Simulation summary

formula  space group  case  method  remark  result  experimental value
tetragonal SnSiO4  #82  P = 2.5 GPa  DFT-HSE06  -  calculated smallest direct gap 5.617 eV  -
tetragonal Bi2O2Se  #139  +1.5% (110) biaxial strain  PET-MAD-S 1.6 (machine-learned potential)  -  mean atomic volume 19.0 Å3/atom  unstrained Bi2O2Se (I4/mmm): volume 18.49 Å³/atom (diffraction)
SrCuGaGe2  I-4m2  -  DFT-r2SCAN  -  4s orbital population per Ge atom (occupied states) 1.4; occupied Ge 4s band center relative to the Fermi level -9.25 eV; 4p orbital population per Ge atom (occupied states) 3.3; occupied Ge 4p band center relative to the Fermi level -3.49 eV  -
Ba3V2O8(0001) with a SnO2(101) overlayer, coincidence cell 2  -  -  r2SCAN+rVV10  -  ideal work of separation (W_sep) 0.515 J/m^2; shortest film–substrate distance 2.85 Å; interface dipole potential step ΔV 1.16 eV  -
monoclinic RbSrPO4  #11  -  DFT-r2SCAN  -  m_e* 0.49 m_e  -
hexagonal Hf2N2Se  #194  hydrogen at an interstitial site  r2SCAN with HSE06 band edges  -  (+1/-1) CTL above the VBM 0.95 eV; (+1/-1) CTL below the CBM 0.52 eV  -
tetragonal Mg5Se2Te3  #119  cell parameters taken from Mg5S2Te3  DFT-PBEsol  -  lowest optical phonon frequency at Γ (imaginary shown as negative) 32.92 1/cm; average electronic part of the relative permittivity 5.411; orientationally averaged refractive index in the long-wavelength limit 2.326; birefringence Δn (n_e − n_o) 0.000  -
monoclinic NiWO4  #14  -  DFT-HSE06  -  maximum absolute site-projected moment within Ni spheres 1.71 μ_B  NiWO4 (P2/c): ordered moment 2.25 μB (for Ni, by neutron diffraction, on a single crystal)
tetragonal Mg2NiAg  #123  neutral nickel monovacancy, 32 atoms per supercell  DFT-r2SCAN  -  mean radial displacement of the defect's first coordination shell (positive outward) -0.024 Å; maximum host-atom displacement 0.079 Å  -
orthorhombic CaRhAg  #74  -  DFT-r2SCAN  -  elastic stiffness C44 49.5 GPa; elastic stiffness C55 52.5 GPa; elastic stiffness C66 31.0 GPa  -
tetragonal K3Ag2Br7  #139  -  r2SCAN+rVV10  -  shortest Ag–Br distance 2.65 Å; shortest K–Br distance 3.22 Å  -
LaAlxSc1−xO3 (x = 0.75)/SrHfxGe1−xO3 (x = 0.25) interface (substrate: LaAl0.75Sc0.25O3(001))  -  -  a dielectric-dependent hybrid with spin–orbit coupling  this method failed a lab check: barrier for electrons  conduction band lineup (SrHf0.25Ge0.75O3 measured from LaAl0.75Sc0.25O3) -1.353 eV  -